r2SCAN+U predicts that Co9Cu3O16 [R3m] has a cell volume per atom of 9.5 Å³ per atom.
r2SCAN+rVV10 predicts that HfSbTe [Immm] has a cell volume per atom of 25.1 Å³ per atom.
r2SCAN+rVV10 predicts that LiTl3Te2 [Ibam] has a cell volume per atom of 31.7 Å³ per atom.
Experiment gives B (R-3m) a volume of 7.32 Å³/atom (diffraction). MACE-MPA-0 (machine-learned potential) predicts that alpha-rhombohedral B has a cell volume per atom of 7.2 Å³ per atom.
SG4 predicts that IrSrZn2 [R3m] (-4.5% (0001) biaxial strain) has a cell volume per atom of 20.4 Å³ per atom.
r2SCAN gives Al3Fe4Mn [P4/mmm] a cell volume per atom of 12.8 Å³ per atom.
r2SCAN predicts that CCo2La2Zn2 [C2/m] has a cell volume per atom of 18.6 Å³ per atom.
r2SCAN predicts that ordered Ga0.25Al0.75As [P63mc] has a cell volume per atom of 22.9 Å³ per atom.
r2SCAN gives FeIn2Si [P4/nmm] a cell volume per atom of 18.2 Å³ per atom.
r2SCAN+rVV10 predicts that Hf2N7Ti3W2 [R3m] has a cell volume per atom of 10.2 Å³ per atom.
PBEsol gives Bi2Cs2K2Zn [R-3m] a cell volume per atom of 47.7 Å³ per atom.
In the lab, unstrained MoPt2 (Immm) shows a volume of 14.77 Å³/atom (diffraction). HSE06 gives MoPt2 [Immm] (+1% biaxial strain in the (010) plane) a cell volume per atom of 15.0 Å³ per atom.
As measured, BFe2O12P3 (P63/m) has a volume of 11.52 Å³/atom (293 K, diffraction). r2SCAN+U predicts that BFe2O12P3 [P63/m] has a cell volume per atom of 11.6 Å³ per atom.
Measurements on C2H8Li2N8O8 (C2/c) find a volume of 9.12 Å³/atom (153 K, diffraction). r2SCAN+rVV10 gives C2H8Li2N8O8 [C2/c] a cell volume per atom of 8.8 Å³ per atom.
r2SCAN gives ordered Rb0.5K0.5S3 [C2/m] a cell volume per atom of 28.5 Å³ per atom.
In experiments on Ca2O4Sn (Pbam) at ambient pressure, the volume is 13.02 Å³/atom (diffraction). PBEsol gives Ca2O4Sn [Pbam] (under an applied pressure of 6 GPa) a cell volume per atom of 12.4 Å³ per atom.
HSEsol predicts that Fe7Ni [Im-3m] has a cell volume per atom of 11.6 Å³ per atom.
r2SCAN predicts that Ca2N2O11Ti6 [Cm] has a cell volume per atom of 12.2 Å³ per atom.
r2SCAN predicts that Cu5GaZn4 [P4/mmm] has a cell volume per atom of 12.6 Å³ per atom.
r2SCAN gives Cs2F12KSc3 [R-3m] a cell volume per atom of 18.4 Å³ per atom.
r2SCAN predicts that AgBaIn [Pnma] has a cell volume per atom of 29.8 Å³ per atom.
Experimentally, LiAlH4 (P21/c) has a volume of 11.47 Å³/atom (diffraction). r2SCANh gives LiAlH4 [Cmmm] a cell volume per atom of 8.5 Å³ per atom.
r2SCAN predicts that ordered Sn0.25Ge0.75S0.5Se0.5 [R3m] (remark: doubtful: it relaxed to a cell whose proportions differ from the given one's by over 8%) has a cell volume per atom of 23.7 Å³ per atom.
r2SCAN+SOC predicts that Ag4Au3 [Immm] (uniaxial [010] strain of +3.6%) has a cell volume per atom of 17.4 Å³ per atom.